At the PET-OMat-S (machine-learned potential) level, ScIrCoGe in F-43m shows a cell volume per atom of 14.6 Å^3/atom. At the PBEsol level, Sc3RuCoGa4 in P-6 (-0.8% biaxial strain in the (0001) plane) shows a density of states within about 0.2 eV of the Fermi energy of 0.596 states/eV per atom, a strain energy per atom of 1.294 meV/atom and an average of the two in-plane principal stresses (tension taken as positive) of -1.483 GPa. At the r2SCAN level, Cu2Ni3La in #191 shows a resistivity × MFP, worst axis of 17.0 ×10⁻¹⁶ Ω m². According to the study of a defect (r2SCAN+rVV10, against HSE06's band edges, with one trapped carrier's self-interaction removed), K on Ba's site in Na2LiBa4AgTe4F4 in P222 has an E_f(defect) at E_F = (E_V + E_C)/2 for the most favorable chemical potentials of -0.31 eV. At the HSE06 level, MgAgBa2 in #38 shows a transverse sound velocity v_t of the polycrystalline aggregate of 1.312 km/s and a Debye temperature from elastic constants of 125.8 K. According to r2SCAN with spin–orbit coupling, electrons in LuNbO4 in P2/c has a Seebeck coefficient α for a doping density of 1e+18/cm³ at 900 K of -823 μV K⁻¹, a Seebeck coefficient α for a doping density of 1e+19/cm³ at 900 K of -624 μV K⁻¹, a Seebeck coefficient α for a doping density of 1e+20/cm³ at 900 K of -426 μV K⁻¹ and a Seebeck coefficient α for a doping density of 1e+21/cm³ at 900 K of -232 μV K⁻¹. According to PBEsol, PtLaAsF in #129 has a cell volume per atom of 17.5 Å^3/atom. According to r2SCAN, NbGdSrBaO6 in #2 has an energy separation between the spin-up and spin-down valence band maxima of 0.21 eV and a width of the fully spin-polarized energy window above the CBM of 0.16 eV. According to r2SCAN with spin–orbit coupling, AgYTeSe in #35 has a spin-orbit-induced spin splitting in the valence band of 0.00 meV, a valence-band linear Rashba/Dresselhaus spin-splitting coefficient of 0.13 eV Å and a conduction-band spin splitting Δ_c of 0.00 meV. At the r2SCAN+D3(BJ) level, the neutral Cu vacancy in copper disulfide in #166 (simulation box of 24 atoms) shows a density of states within about 0.4 eV of the Fermi energy of 0.400 states/eV per atom. According to r2SCAN0, filled skutterudite Ru4EuSb12 has a unit-cell parameter a of 9.257 Å. As measured, it has a = 9.282 Å (X-ray diffraction). At the HSE06, as a correction to r2SCAN+rVV10 level, SnZn2S4(101) in #121 shows a surface IP (HSE06, most stable facet) of 7.02 eV and a depth of the HSE06 conduction band minimum below the vacuum level of 4.22 eV. According to r2SCAN, GaAgClBr3 in #1 has a G_H of 3.45 GPa, a Hill-averaged Young's modulus of 9.08 GPa, a Voigt-Reuss-Hill Poisson ratio ν_VRH of 0.314, a v_L (polycrystal) of 1.809 km/s and a transverse sound velocity v_t of the polycrystalline aggregate of 0.942 km/s. According to r2SCAN+rVV10, I41/a SrAu2O4(100) on P42/nmc HfO2(101) has an ideal work of separation (W_sep) of 2.21 J/m^2, a smallest cross-interface atomic separation of 1.94 Å and an interfacial dipole energy of -0.496 eV. According to r2SCAN, ScGe3 in Cmcm has a real part ε_1 of the complex permittivity for 633 nm light of -10 and an imaginary relative permittivity (2nk) at 633 nm of 28. According to r2SCAN, SrPaO2N in I4/mcm has an electric field gradient V_zz at Sr of -6.77 ×10²¹ V/m², a Sr-site field-gradient asymmetry parameter of 0.00, a Sr quadrupolar coupling magnitude of 49.9 MHz, a highest ν_NQR(Sr) of 8.32 MHz, an electric field gradient V_zz at Pa of -3.23 ×10²¹ V/m² and a Pa-site field-gradient asymmetry parameter of 0.00.